Q: What does DFT-r2SCAN give for ThRhBi in F-43m?
A: The electronic dielectric permittivity εel (r2SCAN meta-GGA) is 20.20.

Task: estimate the DFT-PBE result for KBO2 (potassium metaborate) in R3.
Answer: mass per unit volume 1.71 g cm⁻³, energy relative to the most stable decomposition products 58 meV atom⁻¹ and cohesive energy (E_coh) 5.58 eV/atom
In experiments on KBO2 (R-3c), the density is 2.3 g/cm³ (298 K).

Task: estimate the DFT-HSE06 result for Hg6TaTe4F9 in R3.
Answer: theoretical Eg 3.63 eV

Task: estimate the DFT-r2SCAN result for benitoite-type BaTiSi3O9.
Answer: average volume per atom 13.4 Å3/atom
Experimentally, BaTiSi3O9 (P-6c2) has a volume of 13.31 Å³/atom (diffraction).

Task: estimate the PBE+D3(BJ) result for a sheet of Sb4S3Te3 in Cm (1 layer).
Answer: energy of cleavage 0.40 J m⁻²

Q: What does DFT-r2SCAN give for CsRbMgGe4 in F-43m?
A: The net magnetization is 0.00 μB/atom.

Q: What does DFT-PBEsol give for AuCu3-type ScIn3?
A: The DOS within ~0.2 eV of EF is 0.491 states/eV per atom, the Voigt–Reuss–Hill shear modulus is 27.05 GPa, the E_VRH is 71.39 GPa, the elastic constant C11 is 103.2 GPa, the elastic constant C12 is 47.27 GPa and the elastic constant C44 is 26.47 GPa.

Q: What does DFT-r2SCAN give for Rb2NpF6 in Cmcm?
A: The mass per unit volume is 5.52 g cm⁻³, the energy relative to the most stable decomposition products is -37 meV atom⁻¹ and the cohesive energy (E_coh) is 4.87 eV/atom.

Q: What does r²SCAN with spin-orbit coupling in second variation give for RbFeF4 (rubidium iron tetrafluoride) in P-6m2?
A: The orbital moment mL of the most magnetic atom calculated with r²SCAN is 0.010 μ_B.

Q: What does r²SCAN+rVV10 give for Ge7Sb2Se10 in Cm?
A: The average volume per atom is 23.8 Å3/atom.

Q: What does DFT-PBEsol give for 3C-gallium monophosphide?
A: The average volume per atom is 20.1 Å3/atom.
Measurements on it find a volume of 20.24 Å³/atom (diffraction).

Q: What does DFT-r2SCAN give for β-BaCu2S2?
A: The average volume per atom is 19.1 Å3/atom.
Experimentally, BaCu2S2 (Pnma) has a volume of 19.67 Å³/atom (diffraction).

Task: estimate the DFT-PBEsol result for Hf2Au in I4/mmm (+2.4% biaxial strain in the (001) plane, other dimensions held).
Answer: ab-plane ρ × λ 19.27 10⁻¹⁶ Ω m², ρλ along the c-axis 26.02 10⁻¹⁶ Ω m², energy relative to the unstrained structure 21.15 meV atom⁻¹ and average in-plane stress (tensile positive) 6.730 GPa

Task: estimate the rev-vdW-DF2 result for ZrBr in R-3m.
Answer: mass per unit volume 5.70 g cm⁻³, energy relative to the most stable decomposition products -22 meV atom⁻¹ and total density of states (TDOS) at EF 0.18 per eV per atom

Q: What does DFT-PBEsol give for MgGeN2 (magnesium germanium nitride) in P3m1?
A: The elastic constant C33 is 275.6 GPa, the elastic constant C44 is 54.03 GPa, the ν_VRH is 0.279, the speed of sound (longitudinal, polycrystalline) is 7.329 km s⁻¹, the transverse wave speed cT in a polycrystalline solid is 4.056 km s⁻¹ and the Debye temperature from elastic constants is 588.0 K.

Q: What does DFT-PBEsol give for RuO2 in P42/mnm (+1% uniaxial strain along [001], other dimensions held)?
A: The DOS within ~0.2 eV of EF is 0.562 states/eV per atom, the unscreened plasma energy averaged over polarisation directions is 3.564 eV, the Drude ħω_p (ab-plane component) is 3.559 eV, the c-axis Drude plasma frequency is 3.572 eV, the ⟨ρλ⟩ (orientational average) is 12.01 10⁻¹⁶ Ω m² and the ab-plane ρ × λ is 12.32 10⁻¹⁶ Ω m².
Experimentally, unstrained RuO2 (P42/mnm) has a plasma energy of 5.22 eV (Drude term of Drude-Lorentz fit, bulk) and a plasma energy of 3.16 eV (in the basal plane, reflectivity).

Q: What does r²SCAN+rVV10 give for Tl2CuPdCl6 in P21/m?
A: The largest atomic magnetic moment is 0.58 μ_B, the Js is 0.00 T and the energy change from FM to the most stable non-FM ordering is -7.5 meV per magnetic atom.

Q: What does r²SCAN+rVV10 give for LiMoS2 in P-1?
A: The average volume per atom is 15.2 Å3/atom.
When it is measured, the volume is 15.02 Å³/atom (diffraction).

Q: What does DFT-r2SCAN give for GdRh5In4 in P4/m?
A: The average volume per atom is 17.2 Å3/atom.

Task: estimate the DFT-PBE result for SnHf3O8 in P3m1 (-3% biaxial strain in the (10-10) plane) (remark: doubtful).
Answer: hole effective mass (harmonic mean over directions) 1.964 m0

Task: estimate the r²SCAN+rVV10 result for MgSnN2 in Pna21.
Answer: CBM effective mass 0.19 m0

Q: What does DFT-r2SCAN give for CsSrBiO3 in P-3m1?
A: The mass per unit volume is 6.26 g cm⁻³, the energy relative to the most stable decomposition products is -6 meV atom⁻¹ and the cohesive energy (E_coh) is 4.19 eV/atom.

Task: estimate the PET-MAD-S 1.6 (machine-learned potential) result for Lu in P63/mmc (at 8 GPa).
Answer: lowest zone-center optical phonon frequency (negative if imaginary) 61.79 1/cm

Q: What does DFT-PBEsol give for CaSe in Fm-3m (on the lattice of PbSe)?
A: The CBM effective mass is 0.42 m0.

Q: What does r²SCAN+rVV10 give for LaYS3 in Cmc21?
A: The mass per unit volume is 4.48 g cm⁻³, the energy relative to the most stable decomposition products is 117 meV atom⁻¹ and the cohesive energy (E_coh) is 5.94 eV/atom.

Task: estimate the optB86b-vdW result for LiHS·H2O in Cmc2_1.
Answer: net magnetization 0.00 μB/atom

Q: What does PET-OMat-S+D3(BJ) (machine-learned potential) give for BeZn2S3 in P3m1?
A: The Voigt–Reuss–Hill shear modulus is 38.75 GPa, the E_VRH is 100.4 GPa, the elastic constant C11 is 137.7 GPa, the elastic constant C12 is 52.90 GPa, the elastic constant C13 is 47.26 GPa and the elastic constant C33 is 165.8 GPa.

Task: estimate the DFT-PBE result for Ti2VIr3Ga3 in P6_3/mmc.
Answer: average volume per atom 14.7 Å3/atom

Task: estimate the diode avalanche simulation with ionisation coefficients from HSE06-matched PBE bands and PBE phonons result for a doped Al2Ga2As3Sb layer (d = 1.12 µm, N = 1·10¹⁵ cm⁻³).
Answer: VBR 37.6 V

Task: estimate the DFT-r2SCAN result for BaCO3 (barium carbonate) in P6_3mc.
Answer: maximum thickness-mode coupling k_t² for longitudinal bulk acoustic waves 7.8 %, piezoelectric charge coefficient d33 along the direction of its maximum 10.2 pC/N, e33,max 0.49 C/m2, highest longitudinal piezoelectric g constant 165.0 mV m/N, hydrostatic charge constant (dh) 9.7 pC/N and max. piezoelectric shear coefficient d_shear 8.3 pC/N

Task: estimate the DFT-HSE06 result for double perovskite Ba2MgMoO6.
Answer: net magnetization 0.00 μB/atom

Task: estimate the DFT-r2SCAN result for Ba3Al2Sn2 in Immm.
Answer: average volume per atom 36.1 Å3/atom
In experiments on it, the volume is 35.41 Å³/atom (diffraction).